Simulation summary

Q: What does HSE06 give for ZrVO4 (I41/a)?
A: The sizes of the largest moments within atomic spheres (V) is 0.75 μB.

Q: What does r²SCANh give for Ag15BiAl8B8Se32 (P-4, No. 81)?
A: The theoretical band gap with spin-orbit coupling is 1.33 eV, the density is 5.50 g/cm³ and the energy above competing phases is 73 meV/atom.

Task: estimate the MACE-MPA-0 (machine-learned potential) result for BaLaAgS3 (Cmcm).
Answer: volume 27 Å³ per atom

Task: estimate the r2SCAN result for Zn 2p core electrons in zinc-blende ZnO (reference: zinc, in space group 194).
Answer: binding energy from the valence band top 1019.91 eV, binding energy shift -1.89 eV, initial state part of the shift -3.89 eV and screening part of the shift 2.00 eV

Q: What does r²SCAN+rVV10 give for (TiO2)0.667(GeO2)0.24(Nb2O5)0.093 glass (remark: a learned potential made the glass)?
A: The harmonic heat capacity (500 K) is 0.710 J/(g K) and the harmonic heat capacity (600 K) is 0.738 J/(g K).

Task: estimate the r2SCAN result for Cr2VTe4 (C2/m, No. 12).
Answer: states at the Fermi level 0.33 per eV per atom

Q: What does r2SCAN give for Mg2Cu3Zn (P6_3/mmc, No. 194)?
A: The colour CIELAB (L*) is 89, the colour CIELAB (a*) is 0.00, the colour CIELAB (b*) is 6 and the colour CIELAB (C*) is 6.

Q: What does r2SCAN give for Pb3Hg2Se3Te2 (Cm, No. 8) (remark: doubtful: this method may have relaxed the cell to another structure than the given one; without LO-TO splitting)?
A: The highest zone-center phonon is 154 cm⁻¹.

Q: What does r2SCAN give for Y3Ni3Zn (Cmcm, No. 63)?
A: The permittivity at 633 nm (ε1) is -1.7 and the permittivity at 633 nm (ε2) is 18.

Task: estimate the r²SCAN with HSE06 band edges result for N on O's site in Ba2ZrTiO6 (Fm-3m).
Answer: zero phonon line (electron capture at charge 0) 2.19 eV, relaxation energy (electron capture at charge 0) 1.13 eV, mean phonon energy (electron capture at charge 0) 57 meV, lower bound on the Huang Rhys factor (electron capture at charge 0) 19.8, classical barrier to nonradiative capture (electron capture at charge 0) 0.25 eV and emission peak if radiative (electron capture at charge 0) 1.06 eV

Q: What does AMSET without the carriers' screening of phonons (r²SCAN's bands fitted to HSE06's, with spin-orbit coupling) give for Cd4GeSe6 (Cc, No. 9)?
A: The share of polar phonons in the pure crystal's scattering of holes at 600 K is 96 %, the ratio of the best axis's peak power factor with holes at 600 K by AMSET to the worst axis's at that doping is 3.2, the peak power factor with holes at 600 K by AMSET along the best axis is 5.6 μW/(cm K²), the conductivity with 10¹⁹ holes per cm³ at 600 K by AMSET is 7 S/cm and the mobility with 10¹⁹ holes per cm³ at 600 K by AMSET is 4 cm²/(V s).

Task: estimate the r²SCAN+rVV10 result for tetragonal Nb5Se4(100) deposited on fluorite CaF2(111) (remark: this method failed a lab check: work of separation).
Answer: work of separation 0.200 J/m²

Task: estimate the r2SCAN result for ZnBeS2 (Cm, No. 8) (300 K).
Answer: frequency below which heat is carried in 100 nm grains (50%) 84 cm-1 and frequency below which heat is carried in 100 nm grains (90%) 213 cm-1

Q: What does r²SCAN+rVV10 give for orthorhombic LaOS(201) deposited on cubic InP(100)?
A: The work of separation is 0.870 J/m², the shortest distance across is 2.12 Å and the interface dipole is -0.837 eV.

Q: What does r²SCAN+rVV10 give for Si61B33H6 glass (at.%, ρ = 2.066 g/cm³) (remark: a learned potential made the glass)?
A: The Young's modulus is 110.080 GPa, the mean coordination is 4.497, the mean bond length is 2.138 Å, the formation energy is 0.302 eV/atom and the pressure is -3.858 GPa.

Q: What does r2SCAN give for Ba2Au6SnSb (C2/m, No. 12)?
A: The field gradient Vzz (Ba) is 1.06 ×10²¹ V/m², the quadrupole coupling size (Ba) is 6.02 MHz, the highest NQR line (Ba) is 3.03 MHz, the field gradient Vzz (Sn) is -7.08 ×10²¹ V/m² and the field gradient's asymmetry (Sn) is 0.87.

Task: estimate the spin-polarised G0W0@r²SCAN (with r²SCAN+U's spin-orbit coupling added) result for double perovskite Ba2NiMoO6 (Fm-3m, No. 225) (start: r²SCAN).
Answer: band gap by G0W0 from r2SCAN with spin-orbit coupling 2.97 eV, splitting of the conduction edge between the spins by G0W0 from r2SCAN with spin-orbit coupling 0.00 eV and margin from the conduction edge up to the lowest empty d level by G0W0 from r2SCAN with spin-orbit coupling 0.00 eV

Q: What does r²SCAN+rVV10 with HSE06 band edges give for PtSe2 on PtSSe?
A: The electron barrier from the lower sheet into the upper is -0.207 eV.

Q: What does r²SCAN shifted to the HSE06 gap give for LaIrF6 (Fm-3m)?
A: The onset of direct absorption at 10 per μm is 5.45 eV, the direct absorption at 589 nm is 0.00 per μm and the efficiency of an ideal solar cell 0.5 μm thick by direct absorption is 0.0 %.

Task: estimate the r²SCAN0 result for GdRh2 (Fd-3m).
Answer: spin moment of Gd 7.18 μB

Task: estimate the r2SCAN result for LaPdGe (P4/nmm).
Answer: volume 23 Å³ per atom

Task: estimate the sX-LDA result for PbSe2 (I4/mcm) (-1.5% uniaxial strain along [100]).
Answer: volume 26 Å³ per atom

Task: estimate the r²SCAN+rVV10 result for C6H5N5 (P-1, No. 2).
Answer: volume 9 Å³ per atom
When C6H5N5 (P-1) is measured, the volume is 10.25 Å³/atom (293 K, diffraction).

Task: estimate the r2SCAN result for KGe2AsTe (P42).
Answer: magnetic moment 0.0 μB per atom

Q: What does HSE06 + SOC give for hole carriers in KMgBi (P4/nmm, No. 129)?
A: The highest power factor over relaxation time (with a coefficient of at least 100 microvolt per K, 900 K) is 18 ×10¹⁰ W/(m K² s).

Task: estimate the GAM result for Au3Cu5 (Cmmm, No. 65).
Answer: volume 15 Å³ per atom

Q: What does r²SCAN+U give for MnCr2V3(PO4)6 (P1, No. 1)?
A: The nearest neighbours (P–O) is 1.49 Å, the nearest neighbours (V–O) is 1.83 Å, the nearest neighbours (Cr–O) is 2.02 Å and the nearest neighbours (Mn–O) is 2.02 Å.

Q: What does r2SCAN give for Ti2NbV (Imm2, No. 44)?
A: The shear modulus is 35 GPa and the Young's modulus is 96 GPa.

Q: What does r2SCAN give for Ca4PCl5 (C2/m, No. 12) (uniaxially strained by -1% along [100])?
A: The lattice constant a is 17.32 Å, the lattice constant b is 4.109 Å, the lattice constant c is 7.986 Å, the density is 2.239 g/cm³, the mean distance to the nearest neighbour is 2.776 Å and the shortest distance from Ca to its first shell of neighbours is 2.725 Å.

Q: What does r2SCAN give for NbRhPdAu (I-4m2, No. 119)?
A: The resistivity times mean free path along worst axis is 15.6 ×10⁻¹⁶ Ω m².

Q: What does r2SCAN give for Hf2PdPt9 (P4/mmm)?
A: The permittivity at 633 nm (ε1) is 0.77 and the permittivity at 633 nm (ε2) is 38.

Task: estimate the r2SCAN result for CaGeSeO6 (P312, No. 149) (600 K).
Answer: median speed (heat carriers along the best direction) 3.1 km/s and median lifetime (heat carriers along the best direction) 4.1 ps